Calculated properties

r2SCAN predicts that Ti2Al3Ge in Amm2 has a volume per atom of 16 Å³/atom.
r2SCAN predicts that Pu3NH5 in C2/c, No. 15 has a volume per atom of 13 Å³/atom.
r2SCAN predicts that TiNb4V in P-1 has a volume per atom of 17 Å³/atom.
r2SCAN predicts that WOs3 in P63/mmc, No. 194 has a volume per atom of 14 Å³/atom.
r2SCAN gives Pd5InSi in P4/mmm, No. 123 a volume per atom of 16 Å³/atom.
PBEsol predicts that Sr2Zn3Ga4Pb in P-4m2, No. 115 has a volume per atom of 21 Å³/atom.
PET-MAD-S 1.6 (machine-learned potential) predicts that TaNb2MoC4 in P-1 (C2/m order) has a volume per atom of 11 Å³/atom.
PBEsol predicts that L10-ordered PtFe (remark: not the ground state) has a volume per atom of 13 Å³/atom. In the lab, it shows a volume of 13.80 Å³/atom (diffraction).
r²SCAN+SOC predicts that YSc2AlN4 in R-3m, No. 166 (at 9 GPa) has a volume per atom of 11 Å³/atom.
r2SCAN predicts that CaLa3 in R-3m, No. 166 has a volume per atom of 39 Å³/atom.
GFN1-xTB (tight binding) gives germanium in P43212, No. 96 a volume per atom of 22 Å³/atom. Experimentally, Ge (P43212) has a volume of 20.45 Å³/atom (diffraction).
r²SCAN+rVV10 gives Tl2La2PaS6 in C2/m a volume per atom of 31 Å³/atom.
r2SCAN predicts that ordered MgTe0.2Se0.8 in Immm, No. 71 has a volume per atom of 22 Å³/atom.
PET-OMAD-S+D3(BJ) (machine-learned potential) predicts that 3R-tungsten disulphide in R3m, No. 160 has a volume per atom of 16 Å³/atom. Experiment gives it a volume of 17.74 Å³/atom (diffraction).
PBEsol predicts that Pd2B in Pnnm (+1% uniaxial strain along [001]) has a volume per atom of 12 Å³/atom. As measured, unstrained Pd2B (Pnnm) has a volume of 12.47 Å³/atom (diffraction).
r2SCAN predicts that CuAu2Zn6 in Immm, No. 71 has a volume per atom of 16 Å³/atom.